Calculated properties

| Formula | Symmetry | Theory | Result | lab value |
|---|---|---|---|---|
| GdVO4 | I41/amd | harmonic phonons (r2SCAN, with PBEsol+U's Born charges) | r2SCAN-calculated lowest optical vibrational frequency at Γ (minus sign for imaginary modes) 89 1/cm; max. phonon frequency at q = 0 (r2SCAN, without NAC) 905 1/cm; r2SCAN frequency of the softest cell-doubling mode (imaginary shown as negative) 47 1/cm; largest-magnitude imaginary frequency in the r2SCAN phonon spectrum (shown as negative, 0 if none) 0 1/cm; maximum phonon frequency (r2SCAN) 958 1/cm; average phonon frequency ⟨ω⟩ calculated with r2SCAN 378 1/cm | highest zone-centre phonon = 884 cm⁻¹ (Raman) |
| Ti<sub>4</sub>V<sub>4</sub>Fe<sub>15</sub>Si<sub>9</sub> | F-43m, #216 | r2SCAN, harmonic | r2SCAN-calculated lowest optical vibrational frequency at Γ (minus sign for imaginary modes) 120 1/cm; max. phonon frequency at q = 0 (r2SCAN, without NAC) 418 1/cm; r2SCAN frequency of the softest cell-doubling mode (imaginary shown as negative) 81 1/cm; largest-magnitude imaginary frequency in the r2SCAN phonon spectrum (shown as negative, 0 if none) 0 1/cm; maximum phonon frequency (r2SCAN) 428 1/cm; average phonon frequency ⟨ω⟩ calculated with r2SCAN 261 1/cm | - |
| ZrTa2 | I4/mmm | r2SCAN, harmonic | r2SCAN-calculated lowest optical vibrational frequency at Γ (minus sign for imaginary modes) 40 1/cm; max. phonon frequency at q = 0 (r2SCAN, without NAC) 172 1/cm; r2SCAN frequency of the softest cell-doubling mode (imaginary shown as negative) 19 1/cm; largest-magnitude imaginary frequency in the r2SCAN phonon spectrum (shown as negative, 0 if none) 0 1/cm; maximum phonon frequency (r2SCAN) 172 1/cm; average phonon frequency ⟨ω⟩ calculated with r2SCAN 115 1/cm | - |
| Ag4Zn3 | I4/mmm | r2SCAN, harmonic | r2SCAN-calculated lowest optical vibrational frequency at Γ (minus sign for imaginary modes) 52 1/cm; max. phonon frequency at q = 0 (r2SCAN, without NAC) 174 1/cm; r2SCAN frequency of the softest cell-doubling mode (imaginary shown as negative) 28 1/cm; largest-magnitude imaginary frequency in the r2SCAN phonon spectrum (shown as negative, 0 if none) 0 1/cm; maximum phonon frequency (r2SCAN) 185 1/cm; average phonon frequency ⟨ω⟩ calculated with r2SCAN 112 1/cm | - |
| CaAlTaO<sub>5</sub> | C2/c, #15 | r2SCAN, harmonic | r2SCAN-calculated lowest optical vibrational frequency at Γ (minus sign for imaginary modes) 44 1/cm; max. phonon frequency at q = 0 (r2SCAN, without NAC) 945 1/cm; r2SCAN frequency of the softest cell-doubling mode (imaginary shown as negative) -15 1/cm; largest-magnitude imaginary frequency in the r2SCAN phonon spectrum (shown as negative, 0 if none) -15 1/cm; maximum phonon frequency (r2SCAN) 949 1/cm | - |